| formula | space group | case | experiment | functional | remark | result |
|---|---|---|---|---|---|---|
| trigonal ordered Sr<sub>0.5</sub>Ca<sub>0.5</sub>ZnIn | #164 | - | - | DFT-r2SCAN | - | real part ε<sub>1</sub> of the complex permittivity for 633 nm light -9.0; imaginary permittivity ε″ at 633 nm 22 |
| cubic ordered Mg<sub>0.25</sub>Cd<sub>0.75</sub>Se | #215 | point defect Cd<sub>i</sub> | - | DFT-HSE06 | further charges may be stable | trap level E<sub>t</sub> − E<sub>v</sub> (1+/2+) 1.94 eV; trap depth E<sub>c</sub> − E<sub>t</sub> (1+/2+) 0.10 eV; trap level E<sub>t</sub> − E<sub>v</sub> (0/1+) 2.01 eV; donor ionization energy (0/1+) 0.03 eV |
| tetragonal Ga<sub>2</sub>AsN | #115 | - | - | DFT-PBEsol | - | frequency of the highest optical mode at Γ in the computed cell 456.4 1/cm; enthalpy of mixing ΔH<sub>mix</sub> from the F-43m end members GaAs and GaN 321.5 meV/atom |
| orthorhombic BeMo<sub>3</sub>TaB<sub>3</sub> | #38 | - | - | DFT-r2SCAN | - | total DOS at the Fermi energy calculated with SOC 0.41 per eV per atom |
| B6Sb | R-3m | neutral Sb vacancy, Sb-rich | - | DFT-r2SCAN | - | E<sub>form</sub> 4.38 eV |
| rhombohedral La<sub>4</sub>Ba<sub>2</sub>SO<sub>7</sub> | #160 | +4.5% biaxial strain parallel to (0001), zero out-of-plane strain | - | DFT-HSE06 | - | calculated band gap E<sub>g</sub> 4.42 eV |
| hexagonal CuGdSi | #194 | - | - | SOGGA | - | V/N 18.2 Å³ per atom |
| Fm-3m Pd(111) on C2/c CaGa4O7(100) | - | - | - | r2SCAN+rVV10 | this method failed a lab check: work of separation | work of separation (WoS) 1.80 J/m2 |
| monoclinic Ba<sub>2</sub>HgB<sub>2</sub>O<sub>6</sub> | #12 | - | - | r2SCAN0 | - | ΔH<sub>f</sub> -2.49 eV per atom |
| rhombohedral BiGd<sub>6</sub>O<sub>12</sub> | #148 | - | - | DFT-r2SCAN | - | 5d-projected electron count per Gd site in the occupied bands 1.2; occupied Gd 5d band center relative to the Fermi level -2.45 eV; 4f-projected electron count per Gd site in the occupied bands 7.0; occupied Gd 4f band center relative to the Fermi level -2.32 eV; 6s-projected electron count per Bi site in the occupied bands 1.0; occupied Bi 6s band center relative to the Fermi level -8.63 eV |
| orthorhombic ZnNa<sub>2</sub>H<sub>4</sub> | #62 | - | - | DFT-r2SCAN | - | average Bader volume of Na 9.8 Å³; average Bader volume of Zn 17.0 Å³; average Bader volume of H 12.4 Å³ |
| TiB (001)/ZnSnSb<sub>2</sub> (100) junction | - | - | - | r2SCAN+rVV10 | - | minimum atom–atom distance between film and substrate 2.28 Å; interfacial dipole energy -0.46 eV |
| YBiO4 | P21/c | - | - | r2SCAN+SOC | The undoped crystal's own electrons and holes change the coefficient by 10 μV/K or more up to 10¹⁸ per cm³ at 900 K, and the second set's often at heavier doping and lower temperature too. Those values hang on the gap, and on giving electrons and holes the same relaxation time. r2SCAN usually makes a gap too narrow. HSE06 gives these bands a gap of 2.29 eV; The holes are so heavy that they may hop rather than move in bands, which the calculation assumes | intrinsic thermopower at 900 K -698 μV K⁻¹ |
| hexagonal BN (0001) on a Ga<sub>2</sub>AsP (100) [zincblende (110)] substrate | - | - | - | r2SCAN+rVV10 with HSE06 band edges | - | VBO (BN − Ga<sub>2</sub>AsP) -1.92 eV; CBO (BN − Ga<sub>2</sub>AsP) 1.83 eV |
| triclinic In<sub>2</sub>ZnSe<sub>2</sub>S<sub>2</sub> | #1 | point defect Fe<sub>Zn</sub> | - | r2SCAN+rVV10 with HSE06 band edges | - | no. of unpaired electrons for defect charge +1 5; no. of unpaired electrons for defect charge 0 4 |
| hexagonal Pd<sub>6</sub>Ge<sub>2</sub>Sb | #189 | - | - | DFT-r2SCAN | - | Pd-4d N(E<sub>F</sub>) per eV per Pd atom 0.11; Ge-4s N(E<sub>F</sub>) per eV per Ge atom 0.051; Ge-4p N(E<sub>F</sub>) per eV per Ge atom 0.21; Sb-5s N(E<sub>F</sub>) per eV per Sb atom 0.015; Sb-5p N(E<sub>F</sub>) per eV per Sb atom 0.20 |
| Ca2Fe(PO4)2·4H2O | P-1 | - | - | r2SCAN+U | - | bulk modulus K 71 GPa |
| wurtzite InSb | - | at 300 kelvin | InSb (F-43m): thermal conductivity = 0.18 W/(cm K) (300 K) | r2SCAN+rVV10 | - | lattice contribution to the thermal conductivity 11 W/mK; lattice thermal conductivity without isotope scattering 11 W/mK; lattice thermal conductivity including grain-boundary scattering (100 nm grains) 4.9 W/mK; lattice heat diffusivity 9.9 mm²/s; C<sub>V</sub> per unit volume 1.16 MJ/(m³ K); heat-capacity-weighted mean anharmonic linewidth relative to frequency (%) 1.2 |
| tetragonal ZnBeSi<sub>2</sub>P<sub>4</sub> | #82 | - | - | r2SCAN+SOC | - | intrinsic thermopower at 900 K -88 μV K⁻¹ |
| orthorhombic LiCsSe | #63 | - | - | DFT-PBEsol | - | S-wave velocity of the polycrystalline material 1.255 km/s; Debye temperature from elastic constants 125.0 K |
| C15 Mo<sub>2</sub>Zr | - | (311) surface plane | - | DFT-r2SCAN | - | specific surface energy 2.73 J/m2 |
| hexagonal LiKS | #194 | - | - | DFT-r2SCAN | - | band gap pressure coefficient 147 meV/GPa; calculated hydrostatic deformation potential of the gap (dE_g/dlnV) -4.23 eV; calculated direct-gap volume deformation potential a<sub>V</sub> -4.23 eV; bulk modulus 28.8 GPa |
| Nb2V4W3 | P-3m1 | - | - | DFT-r2SCAN | - | C<sub>11</sub> 281 GPa; C<sub>12</sub> 190 GPa; C<sub>13</sub> 208 GPa; C<sub>33</sub> 267 GPa; C<sub>44</sub> 57.1 GPa; C<sub>14</sub> -28.3 GPa |
| tetragonal ordered Ta<sub>0.25</sub>Nb<sub>0.75</sub>Ni | #107 | - | - | DFT-PBEsol | - | ΔH<sub>f</sub> -0.18 eV per atom |
| wolframite-type MoNiO<sub>4</sub> | - | uud spin arrangement | MoNiO4 (P2/c): band gap = 1.7 eV (polycrystal, 295 K, optical reflectance edge) | DFT-HSE06 | - | calculated band gap E<sub>g</sub> 2.75 eV |
| orthorhombic NiTaTi<sub>2</sub> | #40 | - | - | DFT-HSE06 | - | density of states within about 0.2 eV of the Fermi energy 0.469 states/eV per atom |
| rhombohedral Al<sub>3</sub>Mo<sub>2</sub>V<sub>2</sub> | #166 | - | - | DFT-r2SCAN | - | 3d-projected electron count per V site in the occupied bands 3.9; occupied V 3d band center relative to the Fermi level -1.51 eV; 4d-projected electron count per Mo site in the occupied bands 5.5; occupied Mo 4d band center relative to the Fermi level -2.04 eV; 3p-projected electron count per Al site in the occupied bands 2.3; occupied Al 3p band center relative to the Fermi level -3.45 eV |
| wurtzite LiBr | - | - | LiBr (Fm-3m): electronic permittivity = 3.04 (squared refractive index extrapolated from visible to infinite wavelength); LiBr (cubic, Fm-3m): refractive index = 1.784 (at 589 nm) | DFT-HSE06 | - | high-frequency dielectric constant 2.64; optical refractive index 1.63; birefringence magnitude 0.009; normal-incidence reflectance below the band gap 0.057; electronic contribution to the polarizability 4.23 Å³ per formula unit |
| monoclinic YRbP<sub>2</sub>O<sub>7</sub> | #14 | - | - | DFT-r2SCAN | - | E<sub>hull</sub> 0.0 meV/atom; cohesive energy (E<sub>coh</sub>) 5.78 eV per atom; ρ<sub>calc</sub> 3.25 g/cm3 |
| MgGeP2 | I-42d | at 1.5 GPa | - | Hartree-Fock+SOC | without LO-TO splitting | top zone-centre optical mode 426 1/cm |
| monoclinic C<sub>2</sub>H<sub>3</sub>HgClN | #11 | - | - | rVV10 | - | softest optical mode frequency at q = 0 (negative if unstable) 29.72 1/cm |
| cubic NaRb<sub>2</sub>PBr<sub>6</sub> | #225 | - | - | r2SCAN+rVV10 | - | E<sub>hull</sub> 55 meV/atom; cohesive energy (E<sub>coh</sub>) 2.79 eV per atom; ρ<sub>calc</sub> 3.76 g/cm3 |